Q: What does HSE06 hybrid DFT give for Cu2CdSiTeS3 (Cm)?
A: The calculated direct band gap is 1.80 eV.

As measured, K3Sb (Fm-3m) has a band gap of 1.4 eV (cubic, p-type).
Q: What does HSE06 hybrid DFT give for cubic K₃Sb?
A: The calculated direct band gap is 1.47 eV, the calculated Eg^SOC is 1.31 eV and the calculated smallest same-k valence-to-conduction gap with SOC is 1.31 eV.

Task: estimate the r2SCAN meta-GGA result for monoclinic F₈SnY₂ (C2/m, monoclinic).
Answer: calculated direct band gap 4.58 eV and calculated Eg^SOC 4.23 eV

Q: What does HSE06 hybrid DFT give for trigonal Cl₆LiScV (P3̄1c, trigonal)?
A: The calculated direct band gap is 3.40 eV.

In the lab, RbCu2VS4 (Ama2) shows a band gap of 1.45 eV (optical measurement).
Q: What does G₀W₀@r2SCAN, plus r2SCAN's shift by spin-orbit coupling give for RbCu2VS4 (Ama2) (on the r2SCAN structure)?
A: The calculated direct band gap is 2.08 eV.

Task: estimate the HSE06 hybrid DFT result for orthorhombic Se₅Y₂Zr (Cmcm, orthorhombic).
Answer: calculated direct band gap 2.00 eV and calculated Eg^SOC 1.81 eV

Q: What does HSE06 hybrid DFT give for PX-phase O₃PbTi?
A: The calculated direct band gap is 3.45 eV.

Task: estimate the HSE06 hybrid DFT result for triclinic C₁₈H₃₀Ag₆N₄O₁₈S₂ (P1̄, triclinic).
Answer: calculated direct band gap 3.13 eV and calculated Eg^SOC 3.00 eV

Q: What does HSE06 hybrid DFT give for orthorhombic K₂Mn₂O₁₅Si₄Zn₄ (Imm2, orthorhombic)?
A: The calculated direct band gap is 3.25 eV.

Task: estimate the HSE06 hybrid DFT result for InVO4 (Cmcm).
Answer: calculated direct band gap 4.70 eV

Q: What does HSE06 hybrid DFT give for trigonal CaO₆TeZr (P3̄1c, trigonal)?
A: The calculated direct band gap is 5.02 eV, the calculated Eg^SOC is 4.98 eV and the calculated smallest same-k valence-to-conduction gap with SOC is 5.01 eV.

Task: estimate the r2SCAN meta-GGA result for tetragonal MoNaO₈PuSe (I4̄, tetragonal).
Answer: calculated direct band gap 0.51 eV

Task: estimate the r2SCAN+rVV10 result for trigonal CdCl₉K₃Mg₂ (P3̄m1, trigonal).
Answer: calculated direct band gap 4.33 eV

Q: What does r2SCAN meta-GGA give for MgIn2SnN4 (Pmn21)?
A: The calculated direct band gap is 0.86 eV.

Q: What does r2SCAN meta-GGA give for TlCrGeS3 (P21/m)?
A: The calculated direct band gap is 0.70 eV and the calculated Eg^SOC is 0.23 eV.

Task: estimate the r2SCAN+U result for monoclinic HfO₄V (P2/c, monoclinic).
Answer: calculated direct band gap 1.35 eV